Simulation summary

compound; space group; functional; average volume per atom [Å³ per atom]; measured
MgAlInO4; R3m, no. 160; LDA; 11.0; -
NaPd3; Pm-3m; GGA-PBE; 16.2; -
B3O4Cl; P21, no. 4; r2SCAN+rVV10; 14.2; -
PbBrCl3; P21/m, no. 11; r2SCAN+rVV10; 30.7; -
NiCaCl3; Pm-3m, no. 221; r²SCAN; 20.3; -
TiHfSi4; F222, no. 22; GGA-PBE; 15.3; -
TaSbO4; Pna21; r²SCAN; 13.6; TaSbO4 (Pnna): volume 13.37 Å³/atom (diffraction)
antifluorite beryllium carbide; -; r²SCAN; 6.8; volume 6.77 Å³/atom (diffraction)
FeNiAl2; Pmmm; r²SCAN; 12.2; -
zinc-blende aluminum antimonide; -; LDA; 28.4; volume 28.86 Å³/atom (diffraction)
wurtzite zinc selenide; -; r²SCAN; 22.8; volume 22.39 Å³/atom (diffraction)
LaMnNi4; Cccm; r²SCAN; 14.8; -
Ge2Si; Fm-3m, no. 225; GGA-PBEsol; 19.1; -
CdZnSe2; R3m; LDA; 24.3; -
Al2GaP3; I-4m2, no. 119; GGA-PBEsol; 20.4; -
Sr2Sb2O2Se3; C2/m, no. 12; r²SCAN; 24.0; Sr2Sb2O2Se3 (P21/c): volume 24.05 Å³/atom (295 K, diffraction)
PtPdMn2; I4/mmm, no. 139; r²SCAN; 14.7; -
Nb3LuH8; Pm-3m, no. 221; GGA-PBE; 8.4; -
Nb2BaKN4; P21/m, no. 11; r²SCAN; 16.9; -
YLiS2; R-3m, no. 166; GGA-PBEsol; 19.6; -
Cu3BaK2As3; R-3c, no. 167; r2SCAN+rVV10; 24.2; -
CrAsO4 (chromium arsenate); I41md, no. 109; PBE+U; 10.0; -
Cs2S2 (dicesium disulfide); Immm, no. 71; r2SCAN+rVV10; 41.5; volume 43.97 Å³/atom (diffraction)
CoPrSi2; Cmcm, no. 63; r²SCAN; 17.4; -
alpha-osmium tetraphosphide; -; r²SCAN; 15.5; -
CsCdAuS2; Cmme; HSE06; 29.6; volume 27.93 Å³/atom (diffraction)
Si7PH7; Pm, no. 6; r2SCAN+rVV10; 16.4; -
CuLi2N; P63/mmc, no. 194; HSE06; 10.7; -
NbBeRbO4; I-4, no. 82; HSE06; 17.7; -
Pd6S; P-31c, no. 163; r2SCAN+rVV10; 15.1; -
ScBe5C3F; R3m; GGA-PBEsol; 8.2; -
spinel mercury indium sulfide; -; r²SCAN; 23.4; volume 22.57 Å³/atom (diffraction)